When the magnesium mercury zinc telluride Mg2HgZnTe4 [Pmm2] is calculated with DFT-HSE06, the lowest optical phonon at the zone centre (negative if imaginary) is 28.75 cm⁻¹.
When Al6P5As [P-4m2] is calculated with SOGGA11, the lowest optical phonon at the zone centre (negative if imaginary) is 51.63 cm⁻¹.
We ran rVV10 on WMo3SSe7 [P3m1] (at 1.5 GPa) and found that its lowest optical phonon at the zone centre (negative if imaginary) is 19.26 cm⁻¹.
When the hafnium tungsten oxide Hf3WO8 [Immm] is calculated with DFT-r2SCAN, the lowest optical phonon at the zone centre (negative if imaginary) is 46.90 cm⁻¹.
When InGaPSb [P3m1] is calculated with SevenNet-l3i5 (machine-learned potential), the lowest optical phonon at the zone centre (negative if imaginary) is 58.84 cm⁻¹.
We ran DFT-r2SCAN on the rubidium tin scandium fluoride RbSnScF6 [P1] (remark: doubtful) and found that its lowest optical phonon at the zone centre (negative if imaginary) is 54.20 cm⁻¹, its mean electronic relative permittivity is 2.454 and its long-wavelength refractive index (mean over directions) is 1.567.
When unstrained MgO (Fm-3m) is measured, the refractive index is 1.74 (at 589 nm). When unstrained MgO (rocksalt, Fm-3m) is measured, the electronic permittivity is 2.95 (single crystal, 295 K, infrared reflectance). We ran DFT-r2SCAN on the magnesium oxide MgO [Fm-3m] ([001]–[110] shear strain: +3%) and found that its lowest optical phonon at the zone centre (negative if imaginary) is 397.2 cm⁻¹, its mean electronic relative permittivity is 3.000 and its long-wavelength refractive index (mean over directions) is 1.732.
We ran HSE12s on Pt3GeSi2 [C222] (remark: doubtful) and found that its lowest optical phonon at the zone centre (negative if imaginary) is 56.58 cm⁻¹.
When L10 FePt is calculated with DFT-r2SCAN, the lowest optical phonon at the zone centre (negative if imaginary) is 161.4 cm⁻¹.
When intermetallic BaPdIn2 [Cmcm] is calculated with DFT-r2SCAN, the lowest optical phonon at the zone centre (negative if imaginary) is 50.57 cm⁻¹.
When the barium tantalum oxide Ba2Ta2O7 [Imma] ([001]–[010] shear strain: +1.2%) is calculated with DFT-r2SCAN, the lowest optical phonon at the zone centre (negative if imaginary) is -39.41 cm⁻¹, the mean electronic relative permittivity is 4.542 and the long-wavelength refractive index (mean over directions) is 2.131.
We ran DFT-PBEsol on ordered MgSe0.5Te0.5 [P4/mmm] ([100]–[001] shear strain: +3.38%) and found that its lowest optical phonon at the zone centre (negative if imaginary) is 33.98 cm⁻¹.
We ran DFT-PBEsol on the lanthanum yttrium vanadium oxide LaYV2O8 [I-4] (-2% equibiaxial strain in (100)) and found that its lowest optical phonon at the zone centre (negative if imaginary) is 112.1 cm⁻¹, its mean electronic relative permittivity is 5.108 and its long-wavelength refractive index (mean over directions) is 2.260.
When Hf2NbRh6Zn3 [Immm] (-2.25% uniaxial strain along [010], other dimensions held) is calculated with DFT-PBEsol, the lowest optical phonon at the zone centre (negative if imaginary) is 69.59 cm⁻¹.
When AgCu2AsTe4 [I-42m] (-0.8% biaxial strain in the (001) plane) is calculated with DFT-r2SCAN, the lowest optical phonon at the zone centre (negative if imaginary) is 36.88 cm⁻¹.
When the magnesium tantalum germanide MgTaGe [P4/nmm] is calculated with DFT-PBEsol, the lowest optical phonon at the zone centre (negative if imaginary) is 125.7 cm⁻¹, the resistivity from phonons at 300 K (in the basal plane) is 14.38 μΩ cm, the resistivity from phonons at 300 K (along c) is 151.7 μΩ cm, the electron-phonon coupling constant λ is 0.297 and the electrons' mean free path at 300 K is 9.502 nm.
When the lithium yttrium palladium silicide LiYPdSi [F-43m] is calculated with AM05, the lowest optical phonon at the zone centre (negative if imaginary) is 166.5 cm⁻¹.
When the uranium nickel phosphide UNiP2 [P4/nmm] is calculated with DFT-PBEsol, the lowest optical phonon at the zone centre (negative if imaginary) is 78.78 cm⁻¹.
We ran SevenNet-l3i5 (machine-learned potential) on In3AlAs2Sb2 [Cmm2] (ε_[010] = -1%, uniaxial) and found that its lowest optical phonon at the zone centre (negative if imaginary) is 41.25 cm⁻¹.
When the hafnium tantalum oxide Hf3TaO [Pm-3m] is calculated with PET-OMat-S (machine-learned potential), the lowest optical phonon at the zone centre (negative if imaginary) is 111.2 cm⁻¹.
We ran DFT-PBEsol on Ti8Ni [I4/mmm] and found that its lowest optical phonon at the zone centre (negative if imaginary) is -87.86 cm⁻¹.
We ran PET-OMAD-S (machine-learned potential) on the lithium oxide LiO8 [Cm] (at 3 GPa) and found that its lowest optical phonon at the zone centre (negative if imaginary) is -58.13 cm⁻¹.
We ran DFT-r2SCAN on the potassium gallium selenide KGaSe2 [I4/mcm] (at the lattice parameters of KGaPo2) and found that its lowest optical phonon at the zone centre (negative if imaginary) is -45.68 cm⁻¹.
In experiments on ZnSiN2 (Pna21), the refractive index is 2.18 (film, at 676.4 nm, in the basal plane, TM guided mode, assumed to be n_y). We ran DFT-PBEsol on chalcopyrite ZnSiN2 and found that its lowest optical phonon at the zone centre (negative if imaginary) is 179.1 cm⁻¹, its mean electronic relative permittivity is 5.238, its long-wavelength refractive index (mean over directions) is 2.289 and its birefringence (extraordinary less ordinary index) is -0.032.